Computed values

| Compound | Space group | System | observed | Functional | Remark | Result |
|---|---|---|---|---|---|---|
| Zr-Ta-Nb compound ZrTaNb | P3m1, no. 156 | (0001) in-plane biaxial strain of -2.4% | - | r²SCAN | - | lattice constant a 4.641 Å; lattice constant c 3.067 Å; density 10.60 g/cm³; mean distance to the nearest neighbour 2.819 Å; shortest distance from Nb to its first shell of neighbours 2.792 Å; longest distance from Nb to its first shell of neighbours 3.067 Å |
| YP5 (yttrium phosphide) | P2_1/m, no. 11 | - | - | r²SCAN | - | lattice constant a 4.968 Å; lattice constant b 9.420 Å; lattice constant c 5.368 Å |
| Li-Al compound Li3Al2 | R-3m, no. 166 | - | a = 4.508, c = 14.259 Å | r²SCAN | - | lattice constant a 4.450 Å; lattice constant c 14.153 Å |
| LiLa2FeO6 | R-3 | Au substituting for Li, 1 in 4 | - | r²SCAN | not the ground state | lattice constant a 5.554 Å; lattice constant c 13.21 Å; mean distance from the doped site to its 6 nearest neighbours 2.001 Å; change in volume per atom 4.913 % |
| Rh3AgCu2Al2 | Pmmm | +0.8% uniaxial strain along [010] | - | r²SCAN | - | lattice constant a 4.153 Å; lattice constant b 4.288 Å; lattice constant c 6.027 Å; density 9.246 g/cm³; mean distance to the nearest neighbour 2.548 Å; shortest distance from Rh to its first shell of neighbours 2.517 Å |
| SbSBr | Pnma, no. 62 | - | a = 8.26, b = 3.97, c = 9.79 Å (diffraction, on the paper's own axes) | rev-vdW-DF2 | - | lattice constant a 8.266 Å; lattice constant b 3.959 Å; lattice constant c 9.814 Å |
| Ta-Al compound TaAl | I4_1/amd, no. 141 | Ge_Al, substituted fraction x = 1/18 | - | r²SCAN | - | lattice constant a 3.926 Å; lattice constant c 8.631 Å; mean distance from the doped site to its 12 nearest neighbours 2.875 Å; change in volume per atom -0.119 % |
| PbB2GeO6 | R-3, no. 148 | - | - | r²SCAN | - | lattice constant a 4.800 Å; lattice constant c 16.59 Å; density 5.981 g/cm³; mean distance to the nearest neighbour 1.547 Å |
| yttrium iron garnet (Y3Fe5O12) | - | - | a = 12.38 Å (garnet, undoped) | HSE06+D3 | - | lattice constant a 12.287 Å |
| Ag3GeS4 | I-42m, no. 121 | - | - | r²SCAN | - | lattice constant a 5.658 Å; lattice constant c 11.18 Å; density 4.865 g/cm³; mean distance to the nearest neighbour 2.339 Å |
| Cs2TaBr6 (cesium tantalum bromide) | P-3m1, no. 164 | - | - | r²SCAN | - | lattice constant a 7.580 Å; lattice constant c 6.364 Å; density 4.856 g/cm³; mean distance to the nearest neighbour 2.842 Å |
| Ta-W-Fe compound Ta3W2Fe | P4/mmm, no. 123 | - | - | r²SCAN | - | lattice constant a 3.189 Å; lattice constant c 9.483 Å |
| CoB (cobalt boride) | Pnma, no. 62 | - | a = 5.25, b = 3.042, c = 3.956 Å (powder X-ray diffraction, on the paper's own axes) | rVV10 | - | lattice constant a 5.202 Å; lattice constant b 3.064 Å; lattice constant c 3.931 Å |
| Nb-Mo-Ru compound Nb5MoRu4 | P4/mmm, no. 123 | - | - | r²SCAN | - | lattice constant a 3.198 Å; lattice constant c 15.62 Å; density 10.03 g/cm³; mean distance to the nearest neighbour 2.734 Å |
| Ca-Pt-Al compound CaPtAl4 | Cmcm, no. 63 | - | - | r²SCAN | - | lattice constant a 4.203 Å; lattice constant b 15.74 Å; lattice constant c 6.789 Å; density 5.074 g/cm³; mean distance to the nearest neighbour 2.635 Å; shortest distance between two atoms 2.438 Å |
| MgGa4O7 (magnesium gallium oxide) | C2/c, no. 15 | - | - | r²SCAN | - | lattice constant a 12.58 Å; lattice constant b 8.856 Å; lattice constant c 5.471 Å; density 4.683 g/cm³; mean distance to the nearest neighbour 1.844 Å; β of the conventional cell 105.0 ° |
| hexagonal ReB2 | - | - | a = 2.899, c = 7.493 Å (synchrotron powder XRD) | RPBE | - | lattice constant a 2.924 Å; lattice constant c 7.520 Å |
| wurtzite GaN | P63mc | - | a = 3.19, c = 5.19 Å (wurtzite, 300 K) | SCAN | - | lattice constant a 3.184 Å; lattice constant c 5.183 Å |
| LiRhS2 (lithium rhodium sulfide) | P-3m1, no. 164 | - | - | r²SCAN | - | lattice constant a 3.561 Å; lattice constant c 5.696 Å; density 4.617 g/cm³; mean distance to the nearest neighbour 2.450 Å; shortest distance between two atoms 2.393 Å |
| Cs3NaTe4 (cesium sodium telluride) | Immm, no. 71 | uniaxial strain ∥ [001]: +1.6% | - | HSE06 | - | lattice constant a 5.827 Å; lattice constant b 6.574 Å; lattice constant c 20.93 Å; density 3.862 g/cm³; mean distance to the nearest neighbour 3.263 Å; shortest distance from Cs to its first shell of neighbours 3.898 Å |
| lawrencite (FeCl2) | R-3m | - | a = 3.593, c = 17.58 Å (lawrencite, rhombohedral) | revPBE | it relaxed far from the starting structure | lattice constant a 3.596 Å; lattice constant c 24.042 Å |
| Mo3S3Se2Te | Cm | +1.5% biaxial strain in the (001) plane | - | r2SCAN+D3(BJ) | - | lattice constant a 17.19 Å; lattice constant b 3.324 Å; lattice constant c 6.730 Å; density 6.030 g/cm³; mean distance to the nearest neighbour 2.471 Å; shortest distance from S to its first shell of neighbours 2.399 Å |
| palladinite (PdO) | - | uniaxial strain ∥ [001]: +3% | unstrained PdO (P42/mmc): a = 3.03, c = 5.33 Å (X-ray and neutron diffraction), density = 8.31 g/cm³ | r²SCAN | - | lattice constant a 3.013 Å; lattice constant c 5.534 Å; density 8.089 g/cm³; mean distance to the nearest neighbour 2.046 Å; shortest distance from O to its first shell of neighbours 2.046 Å; longest distance from O to its first shell of neighbours 2.046 Å |
| RuRh2Pt | P4mm | - | - | r²SCAN | - | lattice constant a 2.701 Å; lattice constant c 7.724 Å; density 14.79 g/cm³; mean distance to the nearest neighbour 2.675 Å; shortest distance between two atoms 2.650 Å |
| TiO2(B) | C2/m, no. 12 | uniaxial strain ∥ [001]: +1% | TiO2 (C2/m): a = 12.179, b = 3.741, c = 6.525 Å (powder, diffraction, on the paper's own axes); unstrained TiO2 (TiO2(B), monoclinic, C2/m): density = 3.73 g/cm³ | r²SCAN | - | lattice constant a 12.17 Å; lattice constant b 3.725 Å; lattice constant c 6.626 Å; density 3.703 g/cm³; mean distance to the nearest neighbour 1.850 Å; shortest distance from O to its first shell of neighbours 1.767 Å |
| Cd4HgS4Se | Cm, no. 8 | - | - | HSE06 | - | lattice constant a 7.280 Å; lattice constant b 4.203 Å; lattice constant c 17.33 Å |
| GaAl2N3 (gallium aluminum nitride) | Immm, no. 71 | P = 4 GPa | - | r²SCAN | - | lattice constant a 2.886 Å; lattice constant b 4.082 Å; lattice constant c 8.663 Å; density 5.393 g/cm³; mean distance to the nearest neighbour 2.015 Å; shortest distance from Al to its first shell of neighbours 2.003 Å |
| In4Ga3AlP8 (indium gallium aluminum phosphide) | Pm, no. 6 | - | - | r²SCAN | - | lattice constant a 6.946 Å; lattice constant b 4.002 Å; lattice constant c 13.21 Å |
| matlockite-type SrClF | P4/nmm | - | a = 4.126 Å (PbFCl type) | BEEF-vdW | - | lattice constant a 4.206 Å; lattice constant c 7.129 Å |
| Mg2Cd4HgSe7 (magnesium cadmium mercury selenide) | R3m, no. 160 | As_Se (site 3 of 7), substituted fraction x = 1/28 | - | r²SCAN | - | lattice constant a 4.297 Å; lattice constant c 73.97 Å; mean distance from the doped site to its 4 nearest neighbours 2.574 Å; change in volume per atom -0.223 % |
| N2S3O2 | C2/c, no. 15 | - | a = 16.329, b = 4.518 Å (X-ray structure determination, on the paper's own axes) | r2SCAN+D3(BJ) | - | lattice constant a 16.29 Å; lattice constant b 4.481 Å; lattice constant c 6.405 Å; density 2.238 g/cm³; mean distance to the nearest neighbour 1.510 Å; β of the conventional cell 97.36 ° |
| Tl2Hg3S4 (thallium mercury sulfide) | C2/c, no. 15 | - | - | r²SCAN | - | lattice constant a 11.793 Å; lattice constant b 6.730 Å; lattice constant c 13.347 Å; cell angle β 114.11 degrees |